V<sub>6</sub>RhSn (Pm-3) by DFT (r2SCAN) → number of electrons in occupied 5p states per Sn atom 3.2, normalized first moment of the occupied Sn 5p projected density of states about E<sub>F</sub> -3.86 eV
CsI (Fm-3m), holes by r2SCAN + spin-orbit coupling → S at carrier concentration 1e+18 cm⁻³ and T = 300 K 682 uV/K, S at carrier concentration 1e+19 cm⁻³ and T = 300 K 484 uV/K, S at carrier concentration 1e+20 cm⁻³ and T = 300 K 292 uV/K, S at carrier concentration 1e+21 cm⁻³ and T = 300 K 132 uV/K
HfTa<sub>6</sub>Mo<sub>2</sub>(100) surface (C2/m), 9.8 Å thick film by rev-vdW-DF2 → DOS near E<sub>F</sub> (about ±0.2 eV) 1.090 states/eV per atom
BiGeSe<sub>2</sub>I (R3m) by hybrid DFT (HSE06) → calculated energy band gap 1.6 eV
HfRuTe (F-43m), at 300 K by DFT (r2SCAN) → phononic part of the thermal conductivity 17 W m-1 K-1, phonon thermal conductivity of the isotopically pure crystal 18 W m-1 K-1, lattice thermal conductivity at a grain size of 100 nm 10 W m-1 K-1, lattice thermal diffusivity α<sub>L</sub> 8.9 mm²/s, volumetric specific heat at constant volume 1.93 MJ/(m³ K), C<sub>v</sub>-weighted anharmonic phonon linewidth as % of frequency 0.45
Hf<sub>3</sub>IrZn<sub>2</sub> (P-3m1) by DFT (r2SCAN) → mean Hf Bader volume 14.7 Å^3, mean Ir Bader volume 26.5 Å^3, mean Zn Bader volume 17.4 Å^3
CoPd<sub>2</sub>S<sub>4</sub> (Imma) by DFT (r2SCAN) → real part of the dielectric constant at a wavelength of 633 nm 2.9, absorptive part ε<sub>2</sub> of the complex permittivity for 633 nm light 18
WMo<sub>2</sub>Te<sub>6</sub> (P3m1), valence-band holes by HSE06 + spin-orbit coupling → S at carrier concentration 1e+18 cm⁻³ and T = 900 K 329 uV/K, S at carrier concentration 1e+19 cm⁻³ and T = 900 K 314 uV/K, S at carrier concentration 1e+20 cm⁻³ and T = 900 K 148 uV/K, S at carrier concentration 1e+21 cm⁻³ and T = 900 K 109 uV/K
sodium chromate(VI) (Na<sub>2</sub>CrO<sub>4</sub>) (Cmcm) by DFT (r2SCAN) → formation enthalpy -2.1 eV/atom; vs expt.: formation enthalpy = -317.6 kcal/mol (298 K)
NbV<sub>3</sub>Mo<sub>6</sub> (P-1) by DFT (r2SCAN) → mean Bader charge on niobium atoms 0.33 e, mean Bader charge on vanadium atoms 0.57 e, mean Bader charge on molybdenum atoms -0.34 e
C10H16O2 (Cc) by r2SCAN+rVV10 → elastic stiffness constant C<sub>44</sub> 13.1 GPa, elastic stiffness constant C<sub>55</sub> 10.4 GPa, elastic stiffness constant C<sub>66</sub> 7.8 GPa, elastic stiffness constant C<sub>15</sub> 0.4 GPa, elastic stiffness constant C<sub>25</sub> -0.5 GPa, elastic stiffness constant C<sub>35</sub> -0.6 GPa
C<sub>8</sub>H<sub>10</sub>CoN<sub>4</sub>O<sub>6</sub>S<sub>2</sub> (P-1) by r2SCAN+rVV10 → S quadrupolar coupling constant C<sub>Q</sub> (absolute value) 34.7 MHz, S NQR frequency ν<sub>NQR</sub> (highest line) 17.9 MHz
V<sub>2</sub>CuGa (Pmmm) by DFT (r2SCAN) → mean Bader charge on vanadium atoms 0.66 e, mean Bader charge on copper atoms -0.72 e, mean Bader charge on gallium atoms -0.60 e
Ni<sub>2</sub>MnIn (Fm-3m) by vdW-DF2 → spin magnetic moment μ<sub>S</sub> on the nickel atom 0.32 Bohr magnetons, spin magnetic moment μ<sub>S</sub> on the manganese atom 3.59 Bohr magnetons; vs expt.: ordered moment = 0.34 μB (for Ni, 15 K, XMCD), ordered moment = 3.7 μB (for Mn, 15 K, XMCD)
AgP<sub>3</sub>Se<sub>6</sub> (C2) by r2SCAN+rVV10 → V/N 24 Å³/atom
Sc<sub>3</sub>AgGa<sub>5</sub> (P-62m) by DFT (r2SCAN) → Drude plasma energy ħΩ_p 3.07 eV, square root of the mean-square Fermi velocity 3.57 ×10⁵ m/s, ρ·λ 20.1 ×10⁻¹⁶ Ω m², ħω_p,min 2.91 eV, ω<sub>p</sub>,max 3.14 eV, resistivity scaling figure of merit ρλ for the best axis 19.2 ×10⁻¹⁶ Ω m²
Tl<sub>3</sub>MnSb<sub>2</sub>Se<sub>6</sub> (C2/m) by r2SCAN+rVV10 → V<sub>zz</sub>(Mn) 0.05 ×10²¹ V/m², (V<sub>xx</sub> − V<sub>yy</sub>)/V<sub>zz</sub> at the Mn site 0.11, Mn quadrupolar coupling constant C<sub>Q</sub> (absolute value) 0.377 MHz, Mn NQR frequency ν<sub>NQR</sub> (highest line) 0.113 MHz, V<sub>zz</sub>(Sb) 0.18 ×10²¹ V/m², (V<sub>xx</sub> − V<sub>yy</sub>)/V<sub>zz</sub> at the Sb site 0.36
CuAgSc<sub>2</sub>S<sub>3</sub>Te (Cm), constrained to the CuAgAl<sub>2</sub>S<sub>3</sub>Te lattice by rMS-RPBEl → calculated minimum direct energy gap 0.905 eV
RhSeF (C2/m) by r2SCAN+rVV10 and r2SCAN → Fröhlich electron-phonon coupling parameter for holes 1.48, hole polaron binding energy 61 meV, polaron-renormalised hole mass 4.5 m_0, average LO phonon energy 40 meV
La<sub>4</sub>PTe<sub>2</sub>S (P2/m) by r2SCAN+rVV10 → G-modulus 38.2 GPa, E 96.9 GPa, Poisson ratio 0.27, density ρ 6.06 g/cm³, bulk modulus 69.4 GPa, universal anisotropic index 1.7
ZnSnAs<sub>2</sub>(110) covered by ZnGeAs<sub>2</sub>(110) by r2SCAN+rVV10 with dielectric-dependent hybrid r2SCAN band edges (remark: not checked against measurements) → valence band offset of the film with respect to the substrate 0.00 eV, conduction band offset of the film with respect to the substrate 0.35 eV
WCo2 (Fd-3m), on the lattice of TaCo2 by hybrid DFT (HSE06) (remark: without LO-TO splitting) → highest optical phonon frequency at Γ 369 cm-1
MnRhIrPt (Pmmm) by DFT (r2SCAN) → formation enthalpy -0.3 eV/atom
Na2PbO3 (C2/m) by r2SCAN shifted to the HSE06 gap → 589 nm index of refraction with vibration direction nearly normal to (001) 2.04, refractive index for 589 nm light polarised parallel to the b-axis 2.11, refractive index at 589 nm in a direction 3° from the a axis 2.11